Computed values

Calculations on K$_{2}$TiH$_{6}$ (P$\bar{6}$2m) (cell parameters taken from K$_{2}$HfH$_{6}$) with DFT (PBEsol) yield a computed energy band gap of 2.6 eV. Calculations on SiN2 (Pa-3) (+1% uniaxial strain along [111]) with r²SCAN+D3(BJ) yield a lowest optical phonon frequency at Γ (imaginary shown as negative) of 418.7 cm⁻¹, a mean clamped-ion dielectric constant of 5.203, a directionally averaged long-wavelength refractive index of 2.281 and a birefringence (n$_{e}$ − n$_{o}$) of 0.014. With DFT (r2SCAN), we obtain for a neutral Ag vacancy in Ag4TeO5 (C2/c) (Ag-rich) an E$_{form}$ of 0.8 eV. Calculations on H in an interstitial position in Cu$_{2}$HgGeTe$_{2}$Se$_{2}$ (C2) (growth conditions giving the lowest defect formation energy) with r²SCAN+rVV10 with HSE06 band edges yield a formation energy with the Fermi level at midgap of 1.48 eV. Calculations on NaZnAs (P63/mmc) with DFT (PBEsol) yield a lowest optical phonon frequency at Γ (imaginary shown as negative) of 44.47 cm⁻¹. With r²SCAN+U+rVV10, we obtain for Tl$_{2}$CdMnBr$_{6}$ (R$\bar{3}$) an effective mass of conduction electrons within the a–b plane of 0.58 mₑ and an effective electron mass in the c direction of 0.41 mₑ. Calculations on VCo (Pm-3m) with AM05+SOC yield a magnetic moment of 0.9 μ_B/atom. In experiments on TeO2 (P41212), the refractive index is 2.27 (at 633 nm). In experiments on TeO2 (alpha, tetragonal paratellurite, P41212), the electronic permittivity is 5.38 (single crystal, along c, 300 K, FT-IR reflectance). In experiments on TeO2 (tellurite, Pbca), the size of the birefringence is 0.35 (single crystal, at 671 nm). Calculations on TeO2 (C2) with r²SCAN shifted to the HSE06 gap yield a static index of refraction (electronic only) of 2.10, an electronic contribution to the dielectric constant of 4.40, a RI at 589 nm of 2.16, an optical anisotropy Δn in the long-wavelength limit of 0.239, an optical anisotropy Δn (589 nm) of 0.270 and an Abbe number V$_{d}$ of 24. With DFT (r2SCAN), we obtain for Sc$_{3}$MgO (Cm) an elastic stiffness constant C$_{11}$ of 140 GPa, an elastic stiffness constant C$_{12}$ of 30.6 GPa, an elastic stiffness constant C$_{13}$ of 41.3 GPa, an elastic stiffness constant C$_{22}$ of 136 GPa, an elastic stiffness constant C$_{23}$ of 51.3 GPa and an elastic stiffness constant C$_{33}$ of 144 GPa. With r²SCAN+SOC, we obtain for holes in HfCuGe (I4/mmm) (remark: The undoped crystal's own electrons and holes change the coefficient by 10 μV/K or more up to 10²¹ per cm³ at 300 K, up to 10²¹ at 600 K and up to 10²¹ at 900 K, and the second set's often at heavier doping and lower temperature too. Those values hang on the overlap, and on giving electrons and holes the same relaxation time. HSE06 gives these bands no gap) an absolute Seebeck coefficient S(T = 600 K) at doping level N = 1e+18 cm⁻³ of 0 μV K⁻¹, an absolute Seebeck coefficient S(T = 600 K) at doping level N = 1e+19 cm⁻³ of 0 μV K⁻¹, an absolute Seebeck coefficient S(T = 600 K) at doping level N = 1e+20 cm⁻³ of 0 μV K⁻¹ and an absolute Seebeck coefficient S(T = 600 K) at doping level N = 1e+21 cm⁻³ of 0 μV K⁻¹. With hybrid DFT (HSE06), we obtain for CsMgSiTe$_{3}$ (C2/m) a computed energy band gap of 2.6 eV. Calculations on Sr2FeTaO6 (Fm-3m) with hybrid DFT (HSE06) yield a maximum absolute site-projected moment within Fe spheres of 4.06 μ_B.